compound  symmetry  case  method  remark  result  expt.
orthorhombic Y-Mg-Cu compound YMgCu10  Pmmm  -  r²SCAN  -  Im ε_inter at ħω = 3 eV 9.0; Im ε_inter at ħω = 5 eV 4.3  -
Sr2FePtO6  P21/c  -  r²SCAN  -  D(EF) with spin-orbit interaction 0.46 per eV per atom  -
tetragonal Hf2ZrPt4Sb4 (hafnium zirconium platinum antimonide)  I-42m  hole-type charge carriers  HSE06 + SOC  -  Seebeck coefficient at 900 K and a carrier concentration of 1e+18 cm⁻³ 692 μV/K; Seebeck coefficient at 900 K and a carrier concentration of 1e+19 cm⁻³ 496 μV/K; Seebeck coefficient at 900 K and a carrier concentration of 1e+20 cm⁻³ 302 μV/K; Seebeck coefficient at 900 K and a carrier concentration of 1e+21 cm⁻³ 128 μV/K  -
tetragonal Zn-Ga-Sn compound Zn2Ga2Sn  I4/mmm  -  r²SCAN  -  Ga-site Vzz -4.55 ×10²¹ V/m²; Ga-site field-gradient asymmetry parameter 0.00; absolute value of eQV_zz/h at the gallium nucleus 18.8 MHz; highest zero-field quadrupole resonance frequency of the Ga nuclei 9.41 MHz; Sn-site Vzz 4.53 ×10²¹ V/m²; Sn-site field-gradient asymmetry parameter 0.00  -
Fe4Pt5Ni  P4/mmm  at 1.5 GPa  GGA-PBEsol  -  optical reflectance for 589 nm light 67.24 %; refractive index at 589 nm 3.162; extinction coefficient at 589 nm 4.614; refractive index at 193 nm 1.304; extinction coefficient at 193 nm 1.736  -
ZB InP  -  cadmium–carbon defect pair (Cd_In–C_P)  r²SCAN  C_P–Cd_In can rearrange into a lower defect  E_bind (energy cost of separating the pair) for (C_P-Cd_In)²⁻ formed from C_P¹⁻ + Cd_In¹⁻ -0.48 eV  -
amorphous silicon boron oxynitride (B/(Si+B) = 0.23, N/(N+O) = 0.48)  -  -  r2SCAN+rVV10  a learned potential made the glass  electronic dielectric constant 2.95; ε(0) 5.49  -
CuHfN2  P3m1  -  GGA-PBEsol  -  lowest optical-branch frequency at the BZ center (negative for an imaginary mode) 86.80 cm^-1  -
trigonal Zn5CdS4Se2  P3m1  -  GLLB-SC  -  calculated lowest direct band-gap energy E_dir 2.531 eV  -
rhombohedral Gd6IrO12 (gadolinium iridium oxide)  R-3  for T = 300 K  r²SCAN  -  lattice thermal conductivity κL of an individual 100 nm crystallite along the a axis 2.8 W/m·K; intragrain lattice thermal conductivity along b for a grain size of 100 nm 2.8 W/m·K; intragrain lattice thermal conductivity along c for a grain size of 100 nm 3.4 W/m·K  -
SnAt2  -  sheet, two layers, turned 180°, At over At  HSE  -  electron affinity 3.73 eV  -
NdB4  P4/mbm  -  GGA-PBEsol  -  E_f -0.58 eV per atom  formation enthalpy -266 kJ/mol (at 298 K)